Calculated properties

With PBEsol with the coupling to phonons, we obtain for Be4Al3B4 in I4/mmm a Sommerfeld coefficient of 6.03 mJ/(mol K²).
Calculations on Nb2IrZn2Ga in #63 with r²SCAN yield a volumetric mass density of 10.68 g cm⁻³, an energy relative to competing phases of -2 meV per atom, a cohesive energy of 4.69 eV atom⁻¹ and a total DOS at the Fermi energy of 0.40 per eV per atom.
Calculations on ZrTiN2 in #187 (at the lattice parameters of ZrMoN2) with GGA-PBEsol yield a lowest zone-centre optic mode frequency (negative when imaginary) of 191.7 1/cm, an ab-plane electron-phonon resistivity at 300 K of 28.30 μΩ·cm, a phonon resistivity ρph parallel to c at T = 300 K of 16.97 μΩ·cm, an electron-phonon coupling parameter of 0.465 and an electronic mean free path ℓ at 300 K of 5.491 nm.
With GGA-PBEsol, we obtain for tetragonal ZnF2 a G_VRH of 35.33 GPa, a modulus of elasticity (Hill average) of 95.95 GPa, a second-order elastic constant C11 of 126.7 GPa, a second-order elastic constant C12 of 99.63 GPa and a second-order elastic constant C13 of 95.19 GPa. When it is measured, the shear modulus is 39.33 GPa (rutile, 298 K, Hill average of single-crystal constants, ultrasonic pulse), the C11 is 125.5 GPa, the C12 is 91.8 GPa and the C13 is 83 GPa.
With r²SCAN, we obtain for CsCuH4 in #140 a formation energy per atom of 0.0 eV atom⁻¹.
Calculations on BaNi4BeAs3 in #63 with r²SCAN yield a volumetric mass density of 7.23 g cm⁻³, an energy relative to competing phases of 77 meV per atom, a cohesive energy of 4.19 eV atom⁻¹ and a total DOS at the Fermi energy of 0.58 per eV per atom.
With r²SCAN, we obtain for CaYPd4Au2 in #139 (wavelength: 633, thickness: 10) a chroma √(a*² + b*²) of 4, an integrated solar absorptance A_sol of an optically flat surface of 46 %, a light transmittance τv of a layer of thickness 10 nm under daylight illumination of 23 %, a hyperbolic bandwidth of 0.00 eV and a polarization contrast in reflectance at 633 nm of 10 points.
Calculations on HfPtSi in #216 (biaxial ε∥ = -1.2%, (001) plane) with GLLB-SC (remark: doubtful) yield a me* of 0.91 m0.